{"formula": "BaSeI", "sg": "Immm", "xc": "sX-LDA", "computed band gap [eV]": 2.66}
{"formula": "La2Rh2O7", "sg": "Fd-3m", "xc": "DFT (r2SCAN)", "shear modulus [GPa]": 75.3, "Young's modulus E [GPa]": 199, "Poisson coefficient": 0.32, "D_calc [g/cm³]": 6.91, "inverse volume compressibility [GPa]": 189, "universal elastic anisotropy (AU)": 0.07}
{"formula": "trigonal Sc3SiSe2", "sg": "P-3m1", "case": "spin-orbit: if heavy", "xc": "DFT (r2SCAN)", "electrical resistivity of a square nanowire 8 nm wide at 300 K (r2SCAN, with any SOC correction) [micro-ohm cm]": 54.3}
{"formula": "tetragonal ZrMn2Ni9", "sg": "P4/mmm", "xc": "DFT (r2SCAN)", "real dielectric function ε1(633 nm)": 6.9, "Im(ε) at 633 nm": 33}
{"formula": "orthorhombic Sc7Ru2Te2", "sg": "Imm2", "xc": "DFT (r2SCAN)", "shear modulus [GPa]": 38.2, "Young's modulus E [GPa]": 98.9, "Poisson coefficient": 0.30, "D_calc [g/cm³]": 5.30, "inverse volume compressibility [GPa]": 80.2, "universal elastic anisotropy (AU)": 0.18}
{"formula": "rhombohedral CaScAu4Zn2", "sg": "R-3m", "xc": "DFT (r2SCAN)", "imaginary part of the interband dielectric function at 3 eV": 6.0, "imaginary part of the interband dielectric function at 5 eV": 6.5}
{"formula": "LaTaO4", "sg": "P2/c", "xc": "DFT (r2SCAN)", "electric field gradient Vzz at La [×10²¹ V/m²]": -6.49, "La-site field-gradient asymmetry parameter": 0.12, "La quadrupolar coupling constant CQ (absolute value) [MHz]": 32.3, "frequency of the uppermost La NQR line [MHz]": 6.92, "electric field gradient Vzz at Ta [×10²¹ V/m²]": -26.2, "Ta-site field-gradient asymmetry parameter": 0.27}
{"formula": "rhombohedral NiGe3", "sg": "R-3m", "xc": "DFT (r2SCAN)", "computed band gap [eV]": 0.00}
{"formula": "trigonal Hf2SnS4Se2", "sg": "P-3m1", "case": "+3.6% shear, axes [0001] and [1-100]", "xc": "HSE06+D3", "remark": "without LO-TO splitting", "ω_max(Γ) [cm⁻¹]": 328}
{"formula": "Zr2Pd3Au3", "sg": "R32", "xc": "DFT (r2SCAN)", "shear modulus [GPa]": 29.5, "Young's modulus E [GPa]": 83.7, "Poisson coefficient": 0.42, "D_calc [g/cm³]": 13, "inverse volume compressibility [GPa]": 170, "universal elastic anisotropy (AU)": 16}
{"formula": "tetragonal Cu6AlSi", "sg": "P4/mmm", "xc": "DFT (r2SCAN)", "400–700 nm absorption cross section per volume of a sphere in water in the small-particle limit [μm²/μm³]": 23, "700–1350 nm absorption cross section per volume of a sphere in water in the small-particle limit [μm²/μm³]": 3.1}
{"formula": "tetragonal CoNiCu", "sg": "P4/nmm", "xc": "DFT (r2SCAN)", "m(Co) [Bohr magnetons]": 1.98, "m(Ni) [Bohr magnetons]": 0.61}
{"formula": "triclinic C18H18Cl2N2O2", "sg": "P-1", "xc": "r2SCAN+rVV10", "volume per atom [Å³ per atom]": 9.6, "lab value": "volume = 10.47 Å³/atom (295 K, diffraction)"}
{"formula": "Ba6Te2Se3S", "sg": "C2/m", "case": "electrons", "xc": "r2SCAN with spin–orbit coupling", "peak τ-scaled power factor σS²/τ at 600 K [×10¹⁰ W/(m K² s)]": 28, "peak τ-scaled power factor σS²/τ at 900 K [×10¹⁰ W/(m K² s)]": 49}
{"formula": "orthorhombic ScInSe3", "sg": "Cmc21", "case": "holes", "xc": "HSE06 with spin–orbit coupling", "peak τ-scaled power factor σS²/τ at 300 K [×10¹⁰ W/(m K² s)]": 4.4, "peak τ-scaled power factor σS²/τ at 600 K [×10¹⁰ W/(m K² s)]": 11, "peak τ-scaled power factor σS²/τ at 900 K [×10¹⁰ W/(m K² s)]": 20}
{"formula": "Y4SbPSe2", "sg": "P2/m", "xc": "r2SCAN+rVV10", "heat of formation [eV per atom]": -1.87}